Simulation summary

[r2SCAN] ZnAs4 (P21/c): EFG Vzz (Zn) = 5.91 ×10²¹ V/m², EFG asymmetry (Zn) = 0.10, Zn NQCC (absolute value) = 17.4 MHz, highest Zn NQR frequency = 5.22 MHz
[r2SCAN] cubic Zn2Si (Fm-3m, no. 225): frequency of the lowest Γ-point optical mode (negative values denote imaginary frequencies) = 135.8 cm⁻¹
[MACE-MPA-0 (machine-learned potential)] monoclinic Sr2Bi2O2Se3 (C2/m, no. 12), under biaxial strain of +1.5% in the (001) plane: volume = 26.0 A^3/atom [experimental value: unstrained Sr2Bi2O2Se3 (P21/c): volume = 24.33 Å³/atom (295 K, diffraction)]
[r2SCAN+rVV10 with HSE06 band edges] tetragonal ZrAl3(001)/cubic Co3O4(100) stack (remark: this method failed a lab check: a barrier's change between two metals on one substrate): n-type Schottky barrier height = 1.32 eV, p-type Schottky barrier height = 1.88 eV
[r2SCAN+rVV10] tetragonal ZnCN2(110) deposited on orthorhombic LaYO3(100): work of separation W_sep = 1.10 J m-2, smallest cross-interface atomic separation = 1.94 angstrom, interfacial dipole shift = 1.27 eV
[r2SCAN] cubic PdH (Fm-3m, no. 225): first-neighbor distance r(Pd–H) = 2.05 angstrom
[r2SCAN] ZrNi on top of AlN(0001): interface energy E_int = 1.85 J m-2
[r2SCAN] monoclinic YSc2HfP4 (P2/m, no. 10): C44 = 92.0 GPa, C55 = 91.6 GPa, C66 = 76.5 GPa, C15 = -22.2 GPa, C25 = 22.1 GPa, C35 = -1.0 GPa
[r2SCAN] Sn3BrF5 (P21/c): static k value = 26.9
[r2SCAN] tetragonal ScZrAl (P4/nmm, no. 129): incompressibility = 85 GPa
[r2SCAN+rVV10] orthorhombic SrGdCuTe3 (Cmcm, no. 63): electron effective mass for density of states calculations = 0.86 mₑ, effective conduction band density of states (300 K) = 2e+19 cm^-3, energy separation to the next conduction band of the same spin = 0.43 eV, effective mass of holes = 0.64 mₑ, hole DOS mass mdh = 1.0 mₑ, effective density of states in the valence band at 300 K = 2.6e+19 cm^-3
[r2SCAN+rVV10] La4CoBiSb (Cmcm): unscreened Drude plasma energy = 2.45 eV, lowest plasmon excitation energy = 10.67 eV, αs (opaque sample) = 55 %, visible light transmittance of a 10 nm film = 34 %, energy width ΔE of the hyperbolic window = 0.00 eV, mean imaginary dielectric constant ε₂ due to interband transitions at wavelengths of 800 to 2500 nm = 21
[r2SCAN] tetragonal ZrPt5Zn4 (P4/mmm, no. 123): real part of the dielectric function at 633 nm = -9.9, ε″(633 nm) = 19
[r2SCAN] tetragonal TaNb2Ir (P42/mmc, no. 131): avg. Bader vol. (Ta) = 15.3 Å^3, avg. Bader vol. (Nb) = 14.6 Å^3, avg. Bader vol. (Ir) = 23.6 Å^3
[PET-OMat-S (machine-learned potential)] cubic TiB12 (Fm-3m, no. 225): E_form = -0.08 eV/atom
[vdW-DF2] Al6N2P3As (P3m1): calculated energy gap = 0.00 eV